Simulation summary

| compound | symmetry | system | theory | remark | result | measured |
|---|---|---|---|---|---|---|
| tetragonal Au4 Cs5 I1 | P4/mmm | - | DFT (r2SCAN) | - | volume per atom 41.1 A^3/atom | - |
| Pd5Ga2Si | Pbam | (201) surface, slab: large | BEEF-vdW, on RPBE's structures | - | H adsorption energy (BEEF-vdW) -0.07 eV; S adsorption energy (BEEF-vdW) -1.15 eV; BEEF-vdW adsorption energy of H relative to that of S 1.09 eV | - |
| monoclinic Ca1 Cd1 P1 | C2/m | - | vdW-DF3-opt1 | doubtful: it includes the strain energy of another functional's geometry | E_f -0.75 eV atom⁻¹ | - |
| cubic ZnS(100) on top of tetragonal HfO2(100) | - | - | r²SCAN+rVV10 | - | W_sep 1.24 J m⁻²; minimum atom–atom distance between film and substrate 1.95 angstrom; interface dipole 1.09 eV | - |
| cubic C1 Te2 | Pa-3 | - | rVV10 | - | elastic constant C44 3.71 GPa; polycrystalline Poisson's ratio ν (Hill average) 0.357 | - |
| Pb4Zr3TiO12 | P1 | - | DFT (r2SCAN) | - | ratio of bulk modulus to shear modulus 2.38; speed of sound (longitudinal) 4.11 km/s; shear wave velocity 2.13 km/s; mean acoustic wave velocity 2.39 km/s; Debye temperature 294 K; theoretical minimum κL 0.80 W/mK | - |
| tetragonal Be1 Cu2 Se4 Si1 | I-42m | - | hybrid DFT (HSE06) | - | a 5.303 angstrom; lattice parameter c 11.32 angstrom; ρ 5.008 g/cm3; average nearest-neighbor distance 2.314 angstrom; mean nearest-neighbour (NN) distance of copper for a coordination number of 4 2.409 angstrom | - |
| TiAuAl | F-43m | - | DFT (r2SCAN) | - | root-mean-square displacement of Ti along one axis at 298 K 0.068 angstrom; root-mean-square displacement of Au along one axis at 298 K 0.067 angstrom; root-mean-square displacement of Al along one axis at 298 K 0.077 angstrom | - |
| NbGa3/AlN(10-10) contact | - | - | DFT (r2SCAN) | - | interfacial energy γ 2.36 J m⁻² | - |
| tetragonal Ag2 Ga1 In1 S4(102) surface | I-4 | outermost layer Ag2InGaS3, subsurface S, from the bulk band edges | hybrid DFT (HSE06) | - | valence band maximum below the vacuum level 6.50 eV | - |
| monoclinic Te4 Ti1 Zr2 | C2/m | - | r²SCAN+rVV10 | - | elastic stiffness constant C11 117 GPa; elastic stiffness constant C12 31.1 GPa; elastic stiffness constant C13 34.7 GPa; elastic stiffness constant C22 93.0 GPa; elastic stiffness constant C23 42.0 GPa; elastic stiffness constant C33 112 GPa | - |
| CaCo4Sn4Ge2 | I-42m | - | DFT (r2SCAN) | - | Co local moment 0.12 μ_B | - |
| rhombohedral B3 Ba3 In1 O9 | R-3 | electrons in the conduction band | HSE06 + spin-orbit coupling | - | highest power factor normalised by the relaxation time at 300 K 3.2 ×10¹⁰ W/(m K² s); highest power factor normalised by the relaxation time at 600 K 8.2 ×10¹⁰ W/(m K² s); highest power factor normalised by the relaxation time at 900 K 13 ×10¹⁰ W/(m K² s) | - |
| monoclinic Bi3 Ir1 S6 | P21/m | - | r²SCAN+rVV10 | - | in-plane electron effective mass 0.75 m_0; density of states effective mass for electrons 2.2 m_0; effective conduction band density of states (300 K) 8e+19 per cm³; energy difference between the first and second conduction bands 0.06 eV; effective mass of holes 1.1 m_0; hole eff. mass (in-plane) 1.0 m_0 | - |
| triclinic Fe2 Ge1 O5 | P-1 | - | r²SCAN+U | - | rigidity modulus 74.8 GPa; Young modulus 191 GPa; ν 0.28; ρ 4.95 g/cm3; hydrostatic bulk modulus 142 GPa; universal anisotropy index A^U 0.26 | - |
| triclinic C16H20O | P-1 | - | r²SCAN+rVV10 | - | ΔE_hull 120 meV atom⁻¹; atomization energy per atom 4.80 eV atom⁻¹; ρ 1.29 g/cm3 | - |
| monoclinic I4 Tc1 | P2/c | - | r²SCAN+rVV10 | - | average Bader charge of Tc 0.96 e; average Bader charge of I -0.24 e | - |
| triclinic Cl8 Cu2 Na1 U1 | P-1 | - | r²SCAN+U shifted to the HSE06 gap | - | theoretical energy difference ΔE (absorption onset minus band gap) 0.00 eV; direct absorption edge (α = 10 μm⁻¹) 1.06 eV; direct absorption coefficient at 589 nm 0.22 per μm; ideal solar cell efficiency for a 0.5 μm thick absorber with direct absorption only 20.8 % | - |
| monoclinic As1 F1 Hg2 O4 | C2/c | O vacancy, 8f site, fractional coordinates 0.14, 0.3, 0.36 | hybrid DFT (HSE06) | further charges may be stable | trap level Et − Ev (2+/0) 1.52 eV; trap depth Ec − Et (2+/0) 0.69 eV | - |
| tetragonal As1 Ge1 La1 Ru2 | I4mm | - | DFT (r2SCAN) | - | EFG tensor eigenvalue Vzz for As 7.97 ×10²¹ V/m²; asymmetry parameter η of the As EFG tensor 0.00; As quadrupolar coupling magnitude 59.9 MHz; frequency of the uppermost As NQR line 30.0 MHz | - |
| tetragonal Cu2 Pt1 Ti1 | P4/mmm | - | DFT-PBEsol | - | bulk modulus B0 185 GPa | - |
| orthorhombic Ge1 Sb2 Se5 | Pbam | - | r²SCAN+rVV10 | - | ρ 5.94 g/cm3; formation energy with respect to competing phases 148 meV atom⁻¹; atomization energy per atom 3.04 eV atom⁻¹; D(EF) 0.25 per eV per atom | - |
| Se1 Zn1 | - | [110] axis strained uniaxially by +1% | PET-OMat-S (machine-learned potential) | - | κl,avg (300 K) 15.36 W/mK; average κL at 300 K (isotopically pure) 16.19 W/mK | unstrained Se1 Zn1 (F-43m): thermal conductivity 19 W/(m K) (300 K) |
| tetragonal O5 Pu1 Rb2 | P4/mmm | - | DFT (r2SCAN) | - | Pu-site μ_spin magnitude (incl. SOC) 1.07 μ_B; O-site μ_spin magnitude (incl. SOC) 0.06 μ_B; total spin moment (SOC included) 1.73 μB per formula unit | - |